orthorhombic Tb2LuPt (space group Pnma) by DFT (r2SCAN) => crystallographic density D_x 10.53 g cm⁻³, energy above the lowest-energy combination of other phases 36 meV atom⁻¹, density of states at the Fermi level 1.00 per eV per atom
Mg2Ti2C (space group R-3m) by phonons alone in PBEsol, at 300 K => electron mean free path at 300 K 8.5 nm
tetragonal Mn4Fe5Co (space group P4mm) by DFT (r2SCAN) => crystallographic density D_x 7.37 g cm⁻³, cohesive energy per atom 4.12 eV/atom, density of states at the Fermi level 0.65 per eV per atom
gray antimony (Sb) by DFT (PBEsol) => mean atomic volume 29.8 Å^3/atom [measured: volume = 30.20 Å³/atom (diffraction)]
Li2MgTiO4 (space group C2) by DFT (r2SCAN) => clamped-ion permittivity ε_∞ computed with the r2SCAN functional 4.31
orthorhombic SrLu2ThO6 (space group Pmc21) by DFT (r2SCAN) => formation energy per atom -3.74 eV/atom
rhombohedral Cu3CrF12 (space group R-3) by r2SCAN+U => formation energy per atom -2.01 eV/atom
monoclinic Li2LaCuAs2 (space group C2/m) by DFT (PBE) => crystallographic density D_x 5.33 g cm⁻³, energy above the lowest-energy combination of other phases 55 meV atom⁻¹, cohesive energy per atom 3.64 eV/atom, density of states at the Fermi level 0.04 per eV per atom
orthorhombic Rb2PdAs2 (space group Cmcm) by an optimally tuned hybrid (PBE-based) => tuned fraction of short-range exact exchange 19.4 %, quadratic spread of the Wannier function used to tune the functional 3.74 Å²
trigonal YScGaN3 (space group P3m1) by LAK => computed minimum direct band gap 2.429 eV
monoclinic PdAsP (space group C2) by r2SCAN+rVV10 => mean atomic volume 18.1 Å^3/atom
cubic KInH3 (space group Pm-3m) by DFT (PBEsol) => total magnetic moment per atom 0.00 μB per atom
6H-silicon carbide, P63mc symmetry prior to optimization by DFT (PBEsol) => formation energy per atom -0.27 eV/atom [measured: formation enthalpy = -65.2 kJ/mol (6H, 298 K)]
rhombohedral NiBe7B (space group R3m) by DFT (r2SCAN) => total magnetic moment per atom 0.00 μB per atom
orthorhombic Ba3P4 (space group Fdd2) by hybrid DFT (HSE06) => computed energy band gap 1.09 eV
orthorhombic Li2ScTa (space group Pmm2) by DFT (PBEsol) => cell length a 2.754 Å, unit-cell parameter b 5.297 Å, cell parameter along the c axis 5.088 Å, crystallographic density D_x 5.365 g cm⁻³, average distance from each atom to its closest neighbor 2.746 Å
rhombohedral Bi3SbTe3 (space group R3m) by r2SCAN+D3 => crystallographic density D_x 7.90 g cm⁻³, energy above the lowest-energy combination of other phases 2 meV atom⁻¹, density of states at the Fermi level 0.02 per eV per atom
rhombohedral Sc2(CN2)3 (scandium carbodiimide) (space group R-3c) by DD-r2SCANH => DD-r2SCANH minimum direct gap minus fundamental gap 0.04 eV
monoclinic double perovskite Sr2LuTaO6 by hybrid DFT (HSE06) => computed lowest direct bandgap 5.49 eV
TlVMo3S8 (space group R-3m) by hybrid DFT (HSE06) => computed energy band gap 1.48 eV
monoclinic SrPbLaF7 (space group Cm) by DFT (PBEsol) => formation energy per atom -3.52 eV/atom
hexagonal Ti3Sn by DFT-LDA => computed energy band gap 0.00 eV
monoclinic PdNiGeSi (space group P21/m), (001) biaxial strain, ε = +4.5% by DFT (r2SCAN) => DOS near E_F (about ±0.2 eV) 0.317 states/eV per atom
tetragonal NaScO2 (space group I41/amd) by DFT (r2SCAN) => maximum eigenvalue of the hole effective-mass tensor 3.61 m_e, splitting between the top two valence bands at the VBM 0.04 eV, smallest splitting between the lowest and next conduction bands near the conduction band minimum 1.13 eV, minimum VB1–VB2 splitting over states near the VBM 0.00 eV, max(⟨m_e*⟩, ⟨m_h*⟩) 2.54 m_e, electron–hole mass asymmetry (larger mean mass divided by smaller) 3.12